Fr2RhF5 [P4/mmm], -1% biaxial strain in the (001) plane | DFT-r2SCAN | volume: 23 Å³/atom
trigonal B4CN4 [P3m1] | r²SCAN+rVV10 | volume: 6 Å³/atom
cubic In2Y6BO [Fm-3m] | DFT-r2SCAN | volume: 24 Å³/atom
orthorhombic Ir2NbTaLa [F222] | DFT-HSE06 | volume: 21 Å³/atom
tetragonal BeBa2N2 [I4/mmm] | DFT-r2SCAN | volume: 20 Å³/atom
tetragonal CuRh2Ti [P4/mmm] | r²SCAN+rVV10 | volume: 13 Å³/atom
tetragonal BaNa2O [I4/mmm] | DFT-r2SCAN | volume: 29 Å³/atom
orthorhombic CuFe3 [Cmmm] | DFT-r2SCAN | volume: 12 Å³/atom
SrCd4 [I4/mmm] | PET-MAD-S 1.6 (machine-learned potential) (remark: doubtful: it relaxed to a cell whose proportions differ from the given one's by over 8%) | volume: 27 Å³/atom
Na5Co2S5 [I4mm] | DFT-r2SCAN | volume: 21 Å³/atom; vs experiment: volume = 21.71 Å³/atom (diffraction)
NiCo2(AsO4)2 [P21/c] | r²SCAN+U | volume: 12 Å³/atom
monoclinic InGaAl8As4Bi6 [Pm] | DFT-r2SCAN | volume: 29 Å³/atom
trigonal Zn3HgS2Te2 [P3m1] | DFT (LDA) | volume: 24 Å³/atom
zinc-blende CdTe [F-43m], at 2 GPa | AM05 | volume: 34 Å³/atom; vs experiment: CdTe (F-43m) at ambient pressure: volume = 34.01 Å³/atom (diffraction)
Sr4SbCl5 [Immm] | PET-OMat-S (machine-learned potential) | volume: 33 Å³/atom
monoclinic Sn2Zn2As3P [C2] | r²SCAN+rVV10 | volume: 24 Å³/atom
TiBe12 [I4/mmm] | optB86b-vdW | volume: 9 Å³/atom
orthorhombic In4Ba5Sb6 [Pmmn] | r²SCAN+rVV10 | volume: 37 Å³/atom; vs experiment: volume = 36.12 Å³/atom (120 K, diffraction)
BiCr4Se8 [R-3m] | DFT-r2SCAN | volume: 24 Å³/atom
tetragonal Ga2AgMo [P4/mmm] | PET-OMAD-S (machine-learned potential) | volume: 15 Å³/atom
tetragonal Ga4AgSc5 [P4/mmm] | DFT-r2SCAN | volume: 19 Å³/atom
rhombohedral PdCa4O6 [R-3c] | DFT-r2SCAN | volume: 13 Å³/atom
cubic TlAt [Fm-3m] | DFT-HSE06 | volume: 47 Å³/atom
tetragonal V4Zr3HfGe4 [I4mm] | r²SCAN+D3(BJ)-ATM | volume: 17 Å³/atom
tetragonal Mo3V2Nb [P4/mmm] | DFT-r2SCAN | volume: 15 Å³/atom
triclinic ZrFeO4 [P-1] | r²SCAN+U | volume: 11 Å³/atom
HgGeSe [P21/m] | r²SCAN+rVV10 | volume: 24 Å³/atom
orthorhombic AuLuBaS2Te [Cmcm] | DFT-PBEsol | volume: 27 Å³/atom
monoclinic Mg2YLa8 [C2/m] | DFT-r2SCAN | volume: 36 Å³/atom
delafossite ScCuO2 [R-3m] | r²SCAN+D3(BJ)-ATM | volume: 13 Å³/atom; vs experiment: volume = 12.75 Å³/atom (diffraction)
hexagonal Bi2NiHf6 [P-62m] | DFT-r2SCAN | volume: 21 Å³/atom
Ca2SnS4 [Ama2] | r²SCAN+rVV10 | volume: 24 Å³/atom